Computed values

C54 TiSi2 [Fddd] was studied in DFT (PBEsol), where its cell parameter a equals 4.758 Å, its cell parameter along the b axis equals 8.177 Å, its cell length c equals 8.505 Å, its theoretical density equals 4.177 g/cc, its ⟨dNN⟩ equals 2.523 Å and its d_min(Si–first shell) equals 2.517 Å. When TiSi2 (Fddd) is measured, a = 4.8, b = 8.27, c = 8.55 Å (quoted from Rosenkranz and Frommeyer, on the paper's own axes) and the density is 4.12 g/cm³ (X-ray density).
HfPdGa [P-62c] was studied in r2SCAN meta-GGA, where its incompressibility equals 158 GPa.
Within HSE06 hybrid DFT, CsTlAg2Se2 [P21/m] is found to have a calculated minimum direct energy gap of 1.78 eV.
Within GW (G0W0@PBE), Li2CuSb [F-43m] (+2% uniaxial strain along [111]) is found to have a calculated Eg of 0.65 eV.
A two-dimensional (2D) nanosheet of ZrPtS2Se2 was studied in HSE03, where its calculated Eg equals 0.95 eV.
Within DFT-LDA, wurtzite CdTe [P63mc] (at 1.5 GPa) is found to have a mean atomic volume of 31.6 Å³ per atom. When CdTe (F-43m) at ambient pressure is measured, the volume is 34.01 Å³/atom (diffraction).
Hf2RhIn8 [P4/mmm] was studied in r2SCAN meta-GGA, where its theoretical density equals 9.56 g/cc, its signed distance to the hull of all other phases (positive above) equals 72 meV/atom, its cohesive energy Ec equals 3.63 eV/atom and its DOS at the Fermi level equals 0.41 per eV per atom.
L21 Cu2ZnAl [Fm-3m] was studied in PBEsol with the coupling to phonons, where its Sommerfeld constant γ equals 2.19 mJ/(mol K²).
LiAs [P21/c] was studied in r2SCAN meta-GGA, where its formation enthalpy equals -0.57 eV/atom.
Within MACE-MPA-0+D3(BJ) (machine-learned potential), a two-dimensional (2D) nanosheet of 1T-SnSe2 (2 layers) is found to have an energy of cleavage of 0.39 J/m^2.
Within r2SCAN meta-GGA, hcp Y [P63/mmc] (+1.5% biaxial strain in the (0001) plane) is found to have a lowest zone-centre optic mode frequency (negative when imaginary) of 89.19 cm^-1, a 300 K lattice-scattering resistivity in the basal plane of 82.49 μΩ cm, a phonon-limited electrical resistivity ρc at 300 K of 32.15 μΩ cm, an electron-phonon coupling parameter of 0.632 and an electron MFP at 300 K of 2.233 nm. In the lab, unstrained Y (P63/mmc) shows a resistivity of 72.5 μΩ cm (single crystal, in the basal plane, 298 K). In the lab, unstrained Y (α, P63/mmc) shows an electron–phonon coupling constant of 0.3. In the lab, unstrained Y (α, hcp, P63/mmc) shows a resistivity of 35 μΩ cm (along c, 298 K).
NaNCO [R3m] was studied in DFT (PBEsol), where its average electron effective mass equals 0.65 m0.
As8S14 [P-1] was studied in r²SCAN+rVV10, where its theoretical density equals 3.24 g/cc, its signed distance to the hull of all other phases (positive above) equals 87 meV/atom and its cohesive energy Ec equals 3.14 eV/atom.
Within MS2, half-Heusler TiNiSn is found to have an average electron effective mass of 0.69 m0. In experiments on it, the electron mass is 1.9 m_e (half-Heusler, polycrystal, 1.3e+19 carriers per cm³, 298 K, density-of-states, derived from Seebeck coefficient and carrier density, minor Ti6Sn5 and Sn phases, Seebeck and Hall).
Within DD-RSH-CAM with spin-orbit coupling, demicheleite-(Cl) (BiSCl) is found to have a calculated DD-RSH-CAM minimum direct gap minus fundamental gap of 0.10 eV.
MgAlP8 [P-1] was studied in r2SCAN meta-GGA, where its frequency of the highest optical mode at q = 0 neglecting LO–TO splitting equals 443 cm^-1, its frequency of the lowest-lying optical mode equals 115 cm^-1 and its RMS phonon frequency equals 301 cm^-1.
Within r²SCAN+rVV10, Ba3N2H4 [R-3m] is found to have a mean atomic volume of 17.9 Å³ per atom.
A two-dimensional (2D) nanosheet of SnNb2S6 [C2/m] (1 layer) was studied in PBE+D3(BJ), where its energy of cleavage equals 0.52 J/m^2.
zeta′-Au5Sn was studied in MACE-MPA-0 (machine-learned potential), where its mean atomic volume equals 19.0 Å³ per atom. Experimentally, it has a volume of 17.88 Å³/atom (diffraction).
Within optB86b-vdW, LiPaN2 [I41/amd] is found to have a mean atomic volume of 13.9 Å³ per atom.
Within r²SCAN+D3, Cl [Cmce] is found to have a net spin moment of 0.00 μ_B/atom.
Within r2SCAN meta-GGA, NaSnF3 [Pnma] is found to have a theoretical density of 4.25 g/cc, a signed distance to the hull of all other phases (positive above) of 59 meV/atom and a cohesive energy Ec of 4.00 eV/atom.
Within r2SCAN meta-GGA, LuZn3 [Cmcm] is found to have a theoretical density of 8.90 g/cc, a signed distance to the hull of all other phases (positive above) of 52 meV/atom, a cohesive energy Ec of 2.51 eV/atom and a DOS at the Fermi level of 0.36 per eV per atom.
Within a learned potential, Reuss's bound at 300 K, on a structure that the potential relaxed and DFT didn't, LaB2C4 [Cmmm] is found to have a Reuss-averaged bulk modulus BR at 300 K (ML potential) of 127.1 GPa.
Within PET-OMat-S (machine-learned potential), cubic KTaO3 is found to have an orientation-averaged phonon thermal conductivity at 300 K of 9.949 W/(m K) and a κl,avg (300 K, no isotope scattering) of 9.999 W/(m K). Experiment gives KTaO3 (Pm-3m) a thermal conductivity of 13.1 W/(m K) (300 K).
Within DFT (PBE), WFe2B2 [Pmc21] is found to have a theoretical density of 10.95 g/cc, a signed distance to the hull of all other phases (positive above) of 53 meV/atom, a cohesive energy Ec of 6.48 eV/atom and a DOS at the Fermi level of 0.69 per eV per atom.
Within HSE06 hybrid DFT, CaY2ThO6 [P-3m1] is found to have a net spin moment of 0.00 μ_B/atom.
Within r²SCAN+rVV10, NaLiTe [P-6m2] is found to have a formation enthalpy of -1.03 eV/atom.
Within DFT (PBE), fergusonite YNbO4 [C2/c] (remark: doubtful: it includes the strain energy of another functional's geometry) is found to have a formation enthalpy of -3.16 eV/atom.
GaBAs2 [R3m] (-2.25% biaxial strain in the (0001) plane, other dimensions held) was studied in revPBE, where its calculated direct gap Eg,dir equals 0.258 eV.
Within r²SCAN+U, CsAgMnO3 [Pmma] is found to have a calculated Eg of 0.00 eV.
Within DFT (PBEsol), CoCuAl2 (1 0 0) [Pmn21] (8.2 Å film) is found to have a surface formation energy of 1.56 J/m^2.